When trigonal rhenium osmium boride (ReOs2B) (P3m1, no. 156) (spin polarization neglected) is calculated with r2SCAN, the volume is 12 A^3/atom. When tetragonal Rb-Pt-Sn compound RbPt4Sn4 (I4/m, no. 87) (spin polarization neglected) is calculated with r2SCAN, the volume is 24 A^3/atom. When orthorhombic Si (Pmmn, no. 59) is calculated with r2SCAN, the volume is 21 A^3/atom. Measurements on Si (Fd-3m) find a volume of 20.02 Å³/atom (diffraction). We ran WC on B3 OZn and found that its volume is 12 A^3/atom. Experiment gives OZn (P63mc) a volume of 11.90 Å³/atom (293 K, diffraction). We ran PBE on Ti2AlC MAX phase (P63/mmc) and found that its volume is 14 A^3/atom. We ran PBEsol on chalcopyrite AgAlTe2 and found that its volume is 30 A^3/atom. Experimentally, it has a volume of 29.31 Å³/atom (diffraction). We ran HSEsol on rhombohedral lanthanum lutetium nitride (LaLuN2) (R-3m, no. 166) and found that its volume is 16 A^3/atom. When hexagonal niobium carbide (NbC) (P6_3/mmc, no. 194) is calculated with SCAN, the volume is 11 A^3/atom. In experiments on NbC (Fm-3m), the volume is 11.16 Å³/atom (diffraction). We ran rigid-ion Morse (force field) on ZrO2 (P42/nmc) (at 2.5 GPa) (remark: doubtful: this method may have relaxed the cell to another structure than the given one) and found that its volume is 11 A^3/atom. Measurements on ZrO2 (P42/nmc) at ambient pressure find a volume of 11.16 Å³/atom (diffraction). We ran LDA on rhombohedral ordered Hf0.5Ti0.5N (R3m, no. 160) and found that its volume is 13 A^3/atom. When Cu2Sb-type AlGeMn (-2% strain applied along the [001] axis) is calculated with PBEsol, the volume is 14 A^3/atom. Experiment gives unstrained AlGeMn (P4/nmm) a volume of 15.15 Å³/atom (diffraction). We ran r²SCAN+U on tetragonal lanthanum manganese oxide (LaMnO4) (I4_1/amd, no. 141) and found that its volume is 15 A^3/atom. We ran PBE on LiThZn2Si2 (P-3m1) and found that its volume is 18 A^3/atom. When rhombohedral potassium cadmium phosphide (KCd4P3) (R-3m, no. 166) is calculated with r2SCAN, the volume is 25 A^3/atom. In the lab, it shows a volume of 24.20 Å³/atom (200 K, diffraction). When orthorhombic potassium lithium mercury sulfide (K4Li2Hg2S5) (Imm2, no. 44) is calculated with r²SCAN+rVV10, the volume is 27 A^3/atom. We ran r2SCAN on NaPb2SbS4 (Cm) and found that its volume is 26 A^3/atom. We ran PET-OMAD-S (machine-learned potential) on cubic F3RbZn and found that its volume is 14 A^3/atom. Measurements on F3RbZn (P63/mmc) find a volume of 14.50 Å³/atom (diffraction). We ran r2SCAN on orthorhombic La-Co compound LaCo5 (Cmmm, no. 65) and found that its volume is 15 A^3/atom. Experiment gives LaCo5 (P6/mmm) a volume of 14.96 Å³/atom (diffraction). When face-centered cubic Au (at 12 gigapascals) is calculated with EAM (force field), the volume is 16 A^3/atom. As measured, Au (Fm-3m) at ambient pressure has a volume of 16.96 Å³/atom (diffraction). When ε-In2S3 is calculated with LDA, the volume is 21 A^3/atom. In the lab, it shows a volume of 21.83 Å³/atom (diffraction). We ran r²SCAN+rVV10 on orthorhombic indium telluride (In2Te3) (Pmmn, no. 59) and found that its volume is 36 A^3/atom. As measured, In2Te3 (F-43m) has a volume of 35.18 Å³/atom (diffraction). We ran r2SCAN on monoclinic ordered In0.25Al0.75N (Pm, no. 6) and found that its volume is 12 A^3/atom. We ran r²SCAN+rVV10 on hexagonal sodium beryllium antimonide (NaBeSb) (P6_3/mmc, no. 194) and found that its volume is 23 A^3/atom. When NaBeSb (P63/mmc) is measured, the volume is 23.10 Å³/atom (diffraction). We ran PBEsol on tetragonal B2C2Sc (P4/mbm, no. 127) and found that its volume is 9 A^3/atom. We ran r2SCAN on A15 Nb3Sn (Pm-3n) (no spin) and found that its volume is 19 A^3/atom. When Nb3Sn (Pm-3n) is measured, the volume is 18.64 Å³/atom (diffraction). When trigonal calcium magnesium arsenide (CaMg2As2) (P-3m1, no. 164) is calculated with r2SCAN, the volume is 23 A^3/atom. Experimentally, it has a volume of 23.26 Å³/atom (diffraction). When tetragonal lead sulfide (PbS3) (P-42_1m, no. 113) is calculated with r²SCAN+rVV10, the volume is 22 A^3/atom. When NaCa3TaN4 (P-1) is calculated with PBE, the volume is 16 A^3/atom. When tetragonal Ti-Fe-Ni-Sn compound Ti2FeNi2Sn2 (I-42d, no. 122) is calculated with PBE, the volume is 16 A^3/atom. When dolomite-type C2CaFeO6 is calculated with r2SCAN, the volume is 11 A^3/atom. When rhombohedral KO7P2Sc (R3m, no. 160) is calculated with r2SCAN, the volume is 15 A^3/atom. Experimentally, KO7P2Sc (P21/c) has a volume of 14.15 Å³/atom (293 K, diffraction). When Mg4VO5 (Immm) is calculated with r2SCAN, the volume is 9 A^3/atom.